First-principles data

| Compound | Space group | System | Functional | Result | lab value |
|---|---|---|---|---|---|
| B1 CdSe | - | +2.4% biaxial strain parallel to (110) | DFT-PBEsol | minimum optical phonon frequency ω_min at the Γ point (imaginary modes negative) 58.33 cm⁻¹ | - |
| ZrPd3Au2 | #65 | -2% biaxial strain parallel to (001) | EAM (force field) | minimum optical phonon frequency ω_min at the Γ point (imaginary modes negative) 72.42 cm⁻¹ | - |
| Ga3Al2P3Sb2 | #44 | under biaxial strain of -3% in the (001) plane, other dimensions fixed | DFT-PBEsol | minimum optical phonon frequency ω_min at the Γ point (imaginary modes negative) 28.98 cm⁻¹ | - |
| YZnGa5 | #123 | - | DFT-HSE06 | minimum optical phonon frequency ω_min at the Γ point (imaginary modes negative) 50.73 cm⁻¹ | - |
| WSe3 | #204 | under biaxial strain of -3% in the (001) plane, other dimensions fixed | DFT-r2SCAN | minimum optical phonon frequency ω_min at the Γ point (imaginary modes negative) 85.77 cm⁻¹ | - |
| HfPtAl | #194 | with the lattice vectors of TiPtAl | DFT-PBEsol | minimum optical phonon frequency ω_min at the Γ point (imaginary modes negative) 97.88 cm⁻¹ | - |
| CdHg5Se2Te4 | Cm | at 3 GPa | Stillinger-Weber (force field) | minimum optical phonon frequency ω_min at the Γ point (imaginary modes negative) 34.56 cm⁻¹ | - |
| YZnPS | #166 | - | PET-OMAD-S+D3(BJ) (machine-learned potential) | minimum optical phonon frequency ω_min at the Γ point (imaginary modes negative) 47.97 cm⁻¹ | - |
| Ti2CuAl3 | #166 | +2.25% biaxial strain parallel to (11-20) | DFT-HSE06 | minimum optical phonon frequency ω_min at the Γ point (imaginary modes negative) 112.9 cm⁻¹ | - |
| Ta4Si3GeS4 | I-42m | - | rVV10 | minimum optical phonon frequency ω_min at the Γ point (imaginary modes negative) 70.87 cm⁻¹ | - |
| InB3As4 | #160 | under 10 GPa | PET-MAD-S 1.6 (machine-learned potential) | minimum optical phonon frequency ω_min at the Γ point (imaginary modes negative) 30.45 cm⁻¹ | - |
| CaF2-type PtAl2 | - | - | rev-vdW-DF2 | minimum optical phonon frequency ω_min at the Γ point (imaginary modes negative) 231.0 cm⁻¹ | - |
| Cd2HgZn3O6 | #156 | with the lattice vectors of Mg2HgZn3O6 | DFT-r2SCAN | minimum optical phonon frequency ω_min at the Γ point (imaginary modes negative) -51.86 cm⁻¹ | - |
| ZnPbP2 | #122 | +1% biaxial strain parallel to (001) | PET-OMat-S+D3(BJ) (machine-learned potential) | minimum optical phonon frequency ω_min at the Γ point (imaginary modes negative) 57.85 cm⁻¹ | - |
| ordered AlAs0.2Sb0.8 | #160 | - | DFT-PBEsol | minimum optical phonon frequency ω_min at the Γ point (imaginary modes negative) 37.38 cm⁻¹ | - |
| wurtzite AlSb | #186 | - | DFT-r2SCAN | minimum optical phonon frequency ω_min at the Γ point (imaginary modes negative) 51.14 cm⁻¹; direction-averaged lattice contribution to the thermal conductivity at room temperature 51.97 W/mK; κ_ph(300 K) perpendicular to the c axis 52.28 W/mK; c-axis lattice thermal conductivity at room temperature 51.33 W/mK; directionally averaged lattice thermal conductivity at room temperature without isotope scattering 54.38 W/mK | AlSb (F-43m): thermal conductivity = 0.57 W/(cm K) (300 K, lattice part), thermal conductivity = 56 W/(m K) (300 K); AlSb (cubic, F-43m): thermal conductivity = 0.57 W/(cm K) (300 K) |
| open-framework Si (Si24) | - | under biaxial strain of +1% in the (010) plane, other dimensions fixed | DFT (LDA) | minimum optical phonon frequency ω_min at the Γ point (imaginary modes negative) 57.79 cm⁻¹ | - |
| TiNiGa | P-62m | -0.5% biaxial strain in the (10-10) plane | DFT-PBEsol | minimum optical phonon frequency ω_min at the Γ point (imaginary modes negative) 129.8 cm⁻¹ | - |
| TlAsF4 | #5 | - | SevenNet-l3i5 (machine-learned potential) | minimum optical phonon frequency ω_min at the Γ point (imaginary modes negative) 36.47 cm⁻¹ | - |
| LiCaYF6 | #143 | - | PET-MAD-S 1.6 (machine-learned potential) | minimum optical phonon frequency ω_min at the Γ point (imaginary modes negative) 150.1 cm⁻¹ | - |
| Cs2MgBrClI2 | #71 | - | PET-MAD-S 1.6+D3(BJ) (machine-learned potential) | minimum optical phonon frequency ω_min at the Γ point (imaginary modes negative) 33.18 cm⁻¹ | - |
| V4NiPd | #65 | -3% biaxial strain parallel to (001) | SevenNet-l3i5 (machine-learned potential) | minimum optical phonon frequency ω_min at the Γ point (imaginary modes negative) 78.61 cm⁻¹ | - |
| NbP2 | #12 | - | PET-OMat-S (machine-learned potential) | minimum optical phonon frequency ω_min at the Γ point (imaginary modes negative) 152.2 cm⁻¹ | - |
| NaScBi2O6 | #146 | - | r2SCAN+D3(BJ)-ATM | minimum optical phonon frequency ω_min at the Γ point (imaginary modes negative) 113.8 cm⁻¹ | - |